PBEsol predicts that B2 ZnY (Pm-3m, No. 221) has a bulk resistivity at room temperature of 65.0 μΩ·cm. In experiments on it, the resistivity is 30 μΩ cm (β' (ordered beta-brass type), single crystal, 298 K, approximate value). PBEsol gives α-magnesium (biaxially strained by -1.5% in the (0001) plane) a bulk resistivity at room temperature of 3.7 μΩ·cm. When unstrained Mg (hcp, P63/mmc) is measured, the resistivity is 4.46 μΩ cm (273 to 293 K). PBEsol predicts that B2 ruthenium aluminide (Pm-3m, No. 221) (biaxially strained by +0.8% in the (001) plane) has a bulk resistivity at room temperature of 7.0 μΩ·cm. Experimentally, unstrained RuAl (Pm-3m) has a resistivity of 14.3 μΩ cm (polycrystal, 300 K, van der Pauw). r2SCAN gives Ga2Ac (P6/mmm, No. 191) a bulk resistivity at room temperature of 53.4 μΩ·cm.